Computed values

tetraberyllium boride (P4/nmm) by rVV10 -> isotropic shear modulus 153 GPa, isotropic Young's modulus 337 GPa, isotropic Poisson's ratio 0.102, elastic constant C11 378 GPa, elastic constant C12 -15.8 GPa, elastic constant C13 57.4 GPa; vs experiment: shear modulus 135 GPa (ceramic, contains BeO and BeB2 impurities and some porosity), Poisson's ratio 0.094 (ceramic, 1.5% voids)
thallium arsenic selenide (R3m) by rVV10 -> isotropic shear modulus 6.16 GPa, isotropic Young's modulus 17.0 GPa, isotropic Poisson's ratio 0.383, elastic constant C11 31.4 GPa, elastic constant C12 19.3 GPa, elastic constant C13 21.3 GPa; vs experiment: C11 33.9 GPa (acoustic velocity)
V2GeC (P63/mmc) by r2SCAN+D3 -> isotropic shear modulus 114 GPa, isotropic Young's modulus 288 GPa, isotropic Poisson's ratio 0.267, elastic constant C11 314 GPa, elastic constant C12 139 GPa, elastic constant C13 158 GPa
orthorhombic gadolinium ferrite by r2SCAN+D3 -> isotropic shear modulus 86.3 GPa, isotropic Young's modulus 225 GPa, isotropic Poisson's ratio 0.307, elastic constant C11 294 GPa, elastic constant C12 147 GPa, elastic constant C13 149 GPa
rocksalt potassium bromide by RPBE -> isotropic shear modulus 6.38 GPa, isotropic Young's modulus 15.9 GPa, isotropic Poisson's ratio 0.250, elastic constant C11 21.9 GPa, elastic constant C12 5.0 GPa, elastic constant C13 5.0 GPa; vs experiment: shear modulus 7.9 GPa (298 K, Hill average of single-crystal elastic constants, ultrasonic), Young's modulus 27 GPa, Poisson's ratio 0.283 (298.15 K), C11 34.68 GPa (cubic, single crystal, 298 K), C12 5.6 GPa (rocksalt)
δ-titanium(III) nitride by revTPSS -> isotropic shear modulus 197 GPa, isotropic Young's modulus 483 GPa, isotropic Poisson's ratio 0.224, elastic constant C11 635 GPa, elastic constant C12 121 GPa, elastic constant C13 121 GPa; vs experiment: shear modulus 173 GPa (Brillouin scattering), Young's modulus 350 GPa, Poisson's ratio 0.22, C11 625 GPa (cubic), C12 165 GPa (cubic)
rock-salt HfC (Fm-3m) by optB86b-vdW -> isotropic shear modulus 188 GPa, isotropic Young's modulus 450 GPa, isotropic Poisson's ratio 0.199, elastic constant C11 536 GPa, elastic constant C12 105 GPa, elastic constant C13 105 GPa; vs experiment: shear modulus 182 GPa (NaCl type, 298 K, sample density 11.94 g/cm3, not fully dense), Young's modulus 460 GPa, Poisson's ratio 0.17 (rock salt), C11 500 GPa (B1 NaCl, 298 K), C12 114 GPa (B1 NaCl, 298 K)
Ni3Si (Pm-3m) by PBEsol -> isotropic shear modulus 117 GPa, isotropic Young's modulus 301 GPa, isotropic Poisson's ratio 0.292, elastic constant C11 349 GPa, elastic constant C12 187 GPa, elastic constant C13 187 GPa; vs experiment: Young's modulus 139.3 GPa
Cs2AgBiBr6 (Fm-3m) by BLYP -> isotropic shear modulus 5.10 GPa, isotropic Young's modulus 13.9 GPa, isotropic Poisson's ratio 0.359, elastic constant C11 21.9 GPa, elastic constant C12 13.6 GPa, elastic constant C13 13.6 GPa; vs experiment: Young's modulus 22.6 GPa, C11 44.5 GPa (by inelastic x-ray scattering, on a single crystal), C12 17.6 GPa (by inelastic x-ray scattering, on a single crystal)
rock-salt EuS (Fm-3m) by revPBE+D3 -> isotropic shear modulus 42.7 GPa, isotropic Young's modulus 102 GPa, isotropic Poisson's ratio 0.196, elastic constant C11 162 GPa, elastic constant C12 2.8 GPa, elastic constant C13 2.8 GPa; vs experiment: C11 131 GPa (cubic, 77 K), C12 11 GPa (cubic, 77 K)